According to DFT-PBEsol, tungsten (W) (space group #229) has a mean linear thermal expansion coefficient at 300 K of 4.409 10⁻⁶/K, a mean Grüneisen parameter at 300 K of 1.700, a heat capacity at constant pressure at 300 K of 24.18 J/(mol K) and an entropy at 298.15 K of 33.01 J/(mol K). When W (Im-3m) is measured, the linear thermal expansion coefficient is 4.6 10⁻⁶/K (bcc, 300 K), the Grüneisen parameter is 1.55 (at normal volume (V/V0 = 1)), the heat capacity is 23.9 J/(mol K) (bcc, 273 K) and the standard entropy is 32.66 J/(mol K) (bcc, 298 K).
According to PET-OMAD-S (machine-learned potential), Pb2MoWO8 (space group #82) has a mean linear thermal expansion coefficient at 300 K of 15.87 10⁻⁶/K, a mean Grüneisen parameter at 300 K of 1.481, a heat capacity at constant pressure at 300 K of 242.6 J/(mol K) and an entropy at 298.15 K of 331.8 J/(mol K).
According to DFT-PBE, aluminum (Al) (space group #225) has a mean linear thermal expansion coefficient at 300 K of 20.50 10⁻⁶/K, a mean Grüneisen parameter at 300 K of 2.081, a heat capacity at constant pressure at 300 K of 23.98 J/(mol K) and an entropy at 298.15 K of 27.47 J/(mol K). When Al (Fm-3m) is measured, the linear thermal expansion coefficient is 23.6 10⁻⁶/K (wire), the Grüneisen parameter is 2.17 (298 K, from thermal expansion data), the heat capacity is 24.3 J/(mol K) (fcc, 298 K) and the standard entropy is 28.3 J/(mol K) (298.15 K, evaluated compilation).
At the PET-OMAD-S (machine-learned potential) level, YLu3Ni4Sb4 (space group #215) shows a mean linear thermal expansion coefficient at 300 K of 11.97 10⁻⁶/K, a mean Grüneisen parameter at 300 K of 1.859, a heat capacity at constant pressure at 300 K of 292.8 J/(mol K) and an entropy at 298.15 K of 439.0 J/(mol K).
According to DFT-PBE, B3 beryllium telluride (BeTe) has a mean linear thermal expansion coefficient at 300 K of 7.961 10⁻⁶/K, a mean Grüneisen parameter at 300 K of 0.903, a heat capacity at constant pressure at 300 K of 41.74 J/(mol K) and an entropy at 298.15 K of 53.18 J/(mol K). As measured, it has a linear thermal expansion coefficient of 7.66 10⁻⁶/K (300 K, handbook value).
According to PET-OMAD-S (machine-learned potential), HfCo2Si2 (space group #139) has a mean linear thermal expansion coefficient at 300 K of 8.295 10⁻⁶/K, a mean Grüneisen parameter at 300 K of 1.728, a heat capacity at constant pressure at 300 K of 107.50 J/(mol K) and an entropy at 298.15 K of 120.45 J/(mol K).
According to DFT-PBEsol, Mg4AgPd3Sb4 (space group #215) has a mean linear thermal expansion coefficient at 300 K of 13.39 10⁻⁶/K, a mean Grüneisen parameter at 300 K of 1.755, a heat capacity at constant pressure at 300 K of 294.1 J/(mol K) and an entropy at 298.15 K of 434.6 J/(mol K).
According to DFT-PBE, B1 lithium hydride (LiH) (remark: doubtful) has a mean linear thermal expansion coefficient at 300 K of 30.13 10⁻⁶/K, a mean Grüneisen parameter at 300 K of 1.160, a heat capacity at constant pressure at 300 K of 28.22 J/(mol K) and an entropy at 298.15 K of 19.082 J/(mol K). In the lab, LiH (Fm-3m) shows a linear thermal expansion coefficient of 42 10⁻⁶/K (298 K, X-ray lattice constant), a heat capacity of 27.87 J/(mol K) (298 K) and a standard entropy of 20.6 J/(mol K) (cubic, 298 K).